First-principles data

UCa₂Cs₃S₆ (C2/m, no. 12) by r2SCAN+rVV10 shifted to the HSE06 gap → index of refraction at 589 nm for light polarized perpendicular to the ab-plane 2.13, refractive index na at 589 nm 2.17, nb(589 nm) 2.17
Rb₃BiP₂O₈ (P3̄m1, no. 164) by r2SCAN shifted to the HSE06 gap → refractive index for 589 nm light polarised normal to the c axis 1.71, refractive index nc at 589 nm 1.73
Cu₂K₂TeO₆ (C2/m, no. 12) by r2SCAN shifted to the HSE06 gap → refractive index nc at 589 nm 1.72, refractive index along a* (λ = 589 nm) 1.83, nb(589 nm) 2.02
SnGe3Se4 (Pm) by r2SCAN+rVV10 shifted to the HSE06 gap → refractive index at 589 nm for light polarized at 9° to a 4.58, nb(589 nm) 4.98, n (λ = 589 nm, E nearly ⊥ ab) 5.07
Na2C2O4 (P21/c) by r2SCAN shifted to the HSE06 gap → refractive index at 589 nm for light polarized at 19° to a 1.44, refractive index n for 589 nm light polarised at 21° to the c axis 1.56, nb(589 nm) 1.70 [measured: refractive index 1.524 (at 589 nm, middle principal value)]
Cu₂SrF₆ (C2/m, no. 12) by r2SCAN shifted to the HSE06 gap → refractive index at 589 nm for light polarized at 39° to a 1.42, refractive index n for 589 nm light polarised at 44° to the c axis 1.47, nb(589 nm) 1.49
BiRbP₂S₆ (P2₁, no. 4) by r2SCAN shifted to the HSE06 gap + SOC → refractive index at 589 nm for light polarized at 21° to a 2.77, nb(589 nm) 2.82, refractive index n for 589 nm light polarised at 24° to the c axis 2.84
CaFeV(P2O7)2 (P1) by r2SCAN+U shifted to the HSE06 gap → principal refractive index at 589 nm (45° from b) 1.71, principal refractive index at 589 nm (48° from b) 1.73, refractive index at 589 nm for light polarized at 44° to a 1.77